First-principles data

When Fe3Si [Fm-3m] (+1.2% uniaxial strain along [001]) is calculated with HSE06, the calculated energy band gap is 0.0 eV. As measured, unstrained Fe3Si (Fm-3m) has a band gap of 0 eV (metallic, no gap).
When Al<sub>2</sub>CoO<sub>4</sub> [No. 156] is calculated with HSE06, the calculated energy band gap is 4.4 eV. When Al2CoO4 (Fd-3m) is measured, the band gap is 3.9 eV (powder, nanostructure, diffuse reflectance).
When CuAg<sub>2</sub>Mg [No. 139] is calculated with PBEsol, the calculated energy band gap is 0.0 eV.
When CaSiO<sub>3</sub> [No. 15] is calculated with HSE06, the calculated energy band gap is 6.6 eV.
We ran HSE06 on GaBa<sub>2</sub>SbN [No. 11] and found that its calculated energy band gap is 0.0 eV.
We ran SCAN on Cr<sub>2</sub>SrC<sub>2</sub> [No. 139] and found that its calculated energy band gap is 0.0 eV.
We ran HSE06 on PuIn<sub>2</sub>YSe<sub>4</sub> [No. 10] and found that its calculated energy band gap is 1.4 eV.
We ran HISS on wolframite-type MoMgO<sub>4</sub> and found that its calculated energy band gap is 4.8 eV. Experiment gives MoMgO4 (C2/m) a band gap of 4.97 eV (single crystal, optical absorption edge).
When Al<sub>2</sub>InP<sub>3</sub> [No. 44] (at 4 GPa) is calculated with HSE06, the calculated energy band gap is 2.2 eV.
When Bi<sub>2</sub>Al<sub>2</sub>Ca [No. 166] is calculated with rSCAN, the calculated energy band gap is 0.0 eV.
When CdCN<sub>2</sub> [No. 122] (on the lattice of ZnCN2) is calculated with HSE06@PBE, the calculated energy band gap is 3.7 eV.
When Ca2CdPt4Ge3 [P-4m2] is calculated with HSE06, the calculated energy band gap is 0.0 eV.
We ran HSE06 on LiBeN [P21/c] and found that its calculated energy band gap is 3.9 eV.
When the (001) surface plane of Ni<sub>3</sub>P [No. 63] (6.6 Å film) is calculated with PBEsol, the calculated energy band gap is 0.0 eV. When bulk Ni3P (I-4) is measured, the band gap is 0 eV (a metal, no gap).
We ran HSE06 on LiAgAl2Sn2Se8 [Imm2] (+0.5% uniaxial strain along [001]) and found that its calculated energy band gap is 0.8 eV.
We ran r²SCAN+U+rVV10 on WHBr6 [P-1] and found that its calculated energy band gap is 0.9 eV.
When SnGe2SiSe8 [P-4] is calculated with mTASK, the calculated energy band gap is 2.9 eV.
When PbTl<sub>2</sub>SiO<sub>4</sub> [No. 31] is calculated with HSE06, the calculated energy band gap is 2.5 eV.
When NaGe<sub>2</sub>VO<sub>6</sub> [No. 15] is calculated with HSE06, the calculated energy band gap is 3.4 eV.
We ran HSE06 on BiLa<sub>5</sub>S<sub>4</sub> [No. 12] and found that its calculated energy band gap is 0.0 eV.
We ran r²SCAN+rVV10 on NaLi2NpBr8 [P-1] and found that its calculated energy band gap is 0.7 eV.
We ran LDA on ZnCuRu [No. 129] (on the lattice of RuCuAl) and found that its calculated energy band gap is 0.0 eV.
When ZnO [No. 108] (-4.5% biaxial strain in the (110) plane) is calculated with HSE06, the calculated energy band gap is 2.7 eV. As measured, unstrained ZnO (P63mc) has a band gap of 3.4 eV (0 K).
We ran r2SCAN on ZnNiAs [No. 62] and found that its calculated energy band gap is 0.0 eV.